Within r2SCAN+rVV10, AsCr2Te6 (P-31m) is found to have a Fermi-level DOS projected onto Cr 3d orbitals (per eV per Cr atom) of 0.19, a Fermi-level DOS projected onto As 4s orbitals (per eV per As atom) of 0.034, a Fermi-level DOS projected onto As 4p orbitals (per eV per As atom) of 0.18, a Fermi-level DOS projected onto Te 5s orbitals (per eV per Te atom) of 0.012 and a Fermi-level DOS projected onto Te 5p orbitals (per eV per Te atom) of 0.45.
Within r2SCAN shifted to the HSE06 gap, CuHfNaSSe2 (Cmcm) is found to have a calculated absorption onset relative to the band gap of 0.15 eV, a threshold energy for direct absorption of 10 per micrometer of 2.59 eV, a 589 nm absorption coefficient due to k-conserving transitions of 6.2 per μm and an ideal PCE at 0.5 μm absorber thickness (direct transitions only) of 28.8 %.
Within r²SCAN, AgAl3Au4La2 (P-4m2) is found to have an EFG V_zz (La) of -5.65 ×10²¹ V/m², a η of the EFG at La of 0.49, a magnitude of C_Q(La) of 28.2 MHz, a frequency of the uppermost La NQR line of 5.88 MHz, an EFG V_zz (Ag) of 9.20 ×10²¹ V/m² and a η of the EFG at Ag of 0.00.
Within r2SCAN+rVV10 with HSE06 band edges, CuBr (110) on a LaRhO3 (001) substrate is found to have a valence band offset (CuBr relative to LaRhO3) of 0.486 eV and a conduction band offset (CuBr relative to LaRhO3) of 0.526 eV.
A slab cut parallel to the (010) plane of IrNiO4 (about 12 Å thick ({110} on the underlying tetragonal axes), with C for the outermost O) was studied in HSE06, where its calculated energy gap equals 0.00 eV.
GdVO4 (I41/amd) was studied in HSE06, where its ΔE_f equals -3.11 eV atom⁻¹.
Within r²SCAN, AcCd5 (P6/mmm) is found to have a CIE L* of 86, an a* of -3, a b* (CIELAB color) of -1 and a CIELAB chroma C* of 3.
GdO2 (C2/m) was studied in r2SCAN and HSE06, where its high-frequency dielectric constant equals 3.83, its ε_0 − ε_∞ equals 9.56, its n equals 1.96, its optical anisotropy Δn equals 0.099, its sub-bandgap reflectance equals 0.105 and its electronic polarizability equals 4.68 Å³ per formula unit.
In experiments on GeS2 (amorphous), the bulk modulus is 13.5 GPa. Within r2SCAN+rVV10, germanium disulphide (P42/nmc) is found to have a compression modulus of 35 GPa.
AgAs2Sm (Pnma) was studied in r²SCAN, where its volume-normalized absorption cross section of a small nanosphere in water (400–700 nm) equals 12 μm²/μm³ and its volume-normalized absorption cross section of a small nanosphere in water (700–1350 nm) equals 3.5 μm²/μm³.
Within r²SCAN, CoHf4P (P4/mcc) is found to have a u_rms,∥c(Hf, 298 K) of 0.076 angstrom, an rms thermal displacement of Hf atoms normal to the c axis at 298 K of 0.072 angstrom, a u_rms,∥c(Co, 298 K) of 0.074 angstrom, an rms thermal displacement of Co atoms normal to the c axis at 298 K of 0.082 angstrom, a u_rms,∥c(P, 298 K) of 0.097 angstrom and an rms thermal displacement of P atoms normal to the c axis at 298 K of 0.073 angstrom.
Ca3Ga8 (Immm) was studied in r²SCAN, where its reflectance at 450 nm equals 56 %, its reflectance at 550 nm equals 57 %, its reflectance at 633 nm equals 57 % and its reflectance at 650 nm equals 57 %.
PbSc (P4/mmm) was studied in r²SCAN, where its average volume per atom equals 24.4 Å3/atom.
D022 Pd3Ta (I4/mmm) (+3% biaxial strain in the (001) plane) was studied in CHGNet 0.3.0 (machine-learned potential), where its lowest q = 0 optical phonon frequency ν_opt (minus sign if imaginary) equals 60.93 cm⁻¹.
Within r²SCAN, Th6RuSn2 (P-62m) is found to have a DOS at the Fermi level of 0.89 per eV per atom.
Within r²SCAN, AuLaSc (P4/nmm) is found to have a volume-normalized absorption cross section of a small nanosphere in water (400–700 nm) of 20 μm²/μm³ and a volume-normalized absorption cross section of a small nanosphere in water (700–1350 nm) of 5.6 μm²/μm³.
Within r²SCAN, MgNi2Y2 (Cmmm) is found to have an EFG V_zz (Y) of 1.78 ×10²¹ V/m², a η of the EFG at Y of 0.99, an EFG V_zz (Mg) of -1.49 ×10²¹ V/m², a η of the EFG at Mg of 0.31, a magnitude of C_Q(Mg) of 7.16 MHz and a frequency of the uppermost Mg NQR line of 2.11 MHz.
LaFeSi2 (R-3m) was studied in r²SCAN, where its EFG V_zz (La) equals 1.87 ×10²¹ V/m², its η of the EFG at La equals 0.13, its magnitude of C_Q(La) equals 9.33 MHz, its frequency of the uppermost La NQR line equals 2.00 MHz, its EFG V_zz (Fe) equals 5.56 ×10²¹ V/m² and its η of the EFG at Fe equals 0.57.
Within r²SCAN, PtRh6V (P4/mmm) is found to have an elastic shear modulus of 148 GPa, a Young's modulus E of 376 GPa, a lateral contraction ratio ν of 0.27, a crystal density of 13 g cm⁻³, a bulk modulus (K) of 278 GPa and an A_U of 0.31.
ZnHfN2 (I-42d) was studied in r²SCAN, where its avg. Bader vol. (Zn) equals 11.3 Å^3, its avg. Bader vol. (Hf) equals 12.4 Å^3 and its avg. Bader vol. (N) equals 15.0 Å^3.
A La-on-Ba substitution in AtBa2N2 (P-1) (1 in 12) was studied in PBEsol, where its electronic density of states near the Fermi level (within about 0.4 eV) equals 0.377 states/eV per atom.
As2BaP (P-1) was studied in r2SCAN+rVV10, where its ΔE_f equals -0.78 eV atom⁻¹.
Within rev-vdW-DF2, Cd2Ni3Pd3 (P-6m2) (1 + 1 superlattice) is found to have an electronic density of states near the Fermi level (within about 0.4 eV) of 1.128 states/eV per atom, a spin polarization near E_F of -40.88 % and a highest spin moment of any atom of 0.518 μB.
Within r²SCAN, Na3S6Sr2Ta (C2/m) is found to have an energy above hull (E_hull) of 47 meV/atom, a crystal binding energy relative to isolated atoms of 4.39 eV atom⁻¹, a crystal density of 3.64 g cm⁻³ and a DFT+SOC formation energy of -1.677 eV atom⁻¹.
AlAuS2 (R-3m) was studied in r²SCAN, where its average on-site force constant of Au equals 116 N/m, its average on-site force constant of Al equals 152 N/m and its average on-site force constant of S equals 191 N/m.
When C4RhSc3 (C2/m) is measured, the volume is 11.55 Å³/atom (diffraction). Within r²SCAN, C4RhSc3 (C2/m) is found to have an average volume per atom of 11.6 Å3/atom.
Se2TeY2 (Immm) was studied in derived from AMSET without the carriers' screening of phonons (r2SCAN's bands fitted to HSE06's, with spin-orbit coupling), and from the phonons' Boltzmann equation (r2SCAN+rVV10), where its maximum p-type thermoelectric figure of merit at 600 K (κ_L scaled from 300 K) equals 0.173.
Within r2SCAN+rVV10, La3OZn (Imma) is found to have a ΔE_f of -1.38 eV atom⁻¹.
Li2MgZnCl6 (R3) was studied in r²SCAN, where its ΔE_f equals -1.85 eV atom⁻¹.
Within r2SCAN+rVV10, MoZrSeTe3 (P3m1) is found to have an electronic density of states near the Fermi level (within about 0.4 eV) of 0.274 states/eV per atom.
Within r2SCAN with HSE06 band edges, Ga on Mg's site in CuMg2GaSe4 (I-42m) (in the growth that favours it most) (remark: further charges may be stable) is found to have a defect formation energy of the +1 charge state for E_F at the valence band edge of -1.03 eV and a defect formation energy of the -1 charge state for E_F at the valence band edge of 3.27 eV.
LuOsH5 (Cmcm) was studied in r²SCAN, where its energy separation between the two highest valence bands equals 0.06 eV.